C10H10Cl2N2Pd (P-1, 25 atoms per cell, 150 K, diffraction) | experimental | volume of the conventional unit cell 285 Å³, or 11.40 Å³ per atom